crystal, symmetry, system, expt., theory, remark, result
orthorhombic ScRuSn, Cmcm, -, -, r²SCAN, -, PDOS(E_F) of scandium 3d orbitals per eV per atom of Sc 0.52; PDOS(E_F) of ruthenium 4d orbitals per eV per atom of Ru 0.52; PDOS(E_F) of tin 5s orbitals per eV per atom of Sn 0.031; PDOS(E_F) of tin 5p orbitals per eV per atom of Sn 0.35
YAg2Al, Fm-3m, "Au substituting for Ag, 1 in 32", -, GGA-PBEsol, "doubtful: the k-mesh, or the interpolation on it, may be too coarse", average DOS within approximately ±0.4 eV of the Fermi level 0.458 states/eV per atom
trigonal caesium oxide (Cs2O), P-3m1, -, Cs2O (R-3m): band gap = 2.0 eV (n-type), HSE, -, theoretical band-gap energy 2.15 eV
orthorhombic titanium diphosphide (TiP2), Pnma, "(210) face, a half layer of P termination above P", -, r²SCAN, -, isotropic surface stress f (tensile positive) 1.1 N/m
monoclinic CaLaY2Bi4, P2/m, -, -, r2SCAN+rVV10, -, stiffness matrix element C44 39.6 GPa; stiffness matrix element C55 38.7 GPa; stiffness matrix element C66 24.3 GPa; stiffness matrix element C15 -19.4 GPa; stiffness matrix element C25 19.2 GPa; stiffness matrix element C35 -0.5 GPa
tetragonal Sr2Mg3Au4Al, P-4m2, -, -, r²SCAN, -, ε′(633 nm) -12; imaginary part of the dielectric function at 633 nm 12
hexagonal lead telluride (PbTe), P63/mmc, -, "PbTe (Fm-3m): volume = 33.61 Å³/atom (298 K, diffraction)", r²SCAN, -, volume 35.5 Å^3/atom
Si, Ia-3, at 1.5 GPa, Si (Ia-3) at ambient pressure: volume = 18.26 Å³/atom (diffraction), SCC-DFTB (tight binding), -, volume 18.2 Å^3/atom
rhombohedral Ra2PI, R-3m, -, -, r2SCAN+rVV10, -, ⟨q_Bader⟩(Ra) 1.39 e; ⟨q_Bader⟩(P) -1.95 e; ⟨q_Bader⟩(I) -0.83 e
tetragonal Ba2ZrSnO6, P4/mmm, -, -, GGA-PBEsol, without LO-TO splitting, highest Γ-point phonon frequency 714 cm-1
rhombohedral MgVO3, R-3, in the ferromagnetic phase, MgVO3 (Cmmm): volume = 13.88 Å³/atom (diffraction), HISS, -, volume 9.8 Å^3/atom
trigonal Sr3NiGe2O8, P-3m1, -, -, r2SCAN+U, -, principal component of the electric field gradient at the nickel site 0.012 ×10²¹ V/m²; η of the EFG at Ni 0.82; modulus of the nickel nuclear quadrupole coupling e²Qq/h 0.049 MHz; max. NQR freq. (Ni) 0.027 MHz; principal component of the electric field gradient at the germanium site -7.91 ×10²¹ V/m²; η of the EFG at Ge 0.01